Computed values

Formula; Symmetry; System; Functional; Result; measured
ErCo9Si2; I41/amd, tetragonal; -; r²SCAN; "plasma frequency 2.73 eV; rms Fermi velocity 2.08 ×10⁵ m/s; resistivity times mean free path 17.2 ×10⁻¹⁶ Ω m²; lowest plasma frequency 2.48 eV; highest plasma frequency 3.18 eV; resistivity times mean free path along best axis 12.3 ×10⁻¹⁶ Ω m²"; -
Bi2Se3 (bismuth(III) selenide); P31c, trigonal; +2% (10-10) biaxial strain; PBEsol+D3(BJ); computed smallest direct gap 0.835 eV; unstrained Bi2Se3 (trigonal layered, R-3m): band gap = 0.2 eV (optical measurement)
MgAg8Ga6; R-3, rhombohedral; -; r²SCAN; "colour CIELAB (L*) 90; colour CIELAB (a*) 1; colour CIELAB (b*) 1; colour CIELAB (C*) 2"; -
Cs2RbMn3Cl9; R-3m, rhombohedral; -; HSE; computed band gap 5.38 eV; -
Cs2Cd3Te4; Ibam, orthorhombic; -; BEEF-vdW; formation energy -0.75 eV/atom; -
SrFe2Al9; P6/mmm, hexagonal; -; r²SCAN; "plasma frequency 2.50 eV; rms Fermi velocity 3.19 ×10⁵ m/s; resistivity times mean free path 29.5 ×10⁻¹⁶ Ω m²; lowest plasma frequency 2.04 eV; highest plasma frequency 2.71 eV; resistivity times mean free path along best axis 26.9 ×10⁻¹⁶ Ω m²"; -
ZrIrCu2; I4/mmm; -; r²SCAN; "mean Bader charge (Zr) 1.70 e; mean Bader charge (Ir) -1.31 e; mean Bader charge (Cu) -0.19 e"; -
SnS2 (tin disulfide); Pa-3, cubic; -; r2SCAN+rVV10; formation energy -0.29 eV/atom; SnS2 (hexagonal, P-3m1): formation enthalpy = -153.6 kJ/mol (298.15 K)
NaMn2AcF8; I-4; -; r2SCAN+U; "mean Bader charge (Na) 0.92 e; mean Bader charge (Mn) 1.64 e; mean Bader charge (Ac) 2.48 e; mean Bader charge (F) -0.84 e"; -
La2Ti4O11; C2/c, monoclinic; -; r²SCAN; "electronic permittivity 4.89; ionic permittivity 22.0; refractive index 2.21; birefringence 0.130; reflectance below the gap 0.142; electronic polarisability 29.0 Å³ per formula unit"; -
Sr2Ag2CuO2Se2; I4/mmm; -; MACE-MPA-0 (machine-learned potential); volume 18.6 Å³/atom; -
LiAg3Mn2O6; C2/m, monoclinic; -; r2SCAN+U; "hole mass (along b) 1.0 m_e; hole mass (at 3° from the normal to the bc plane) 1.2 m_e; hole mass (at 3° from c) 1.6 m_e"; -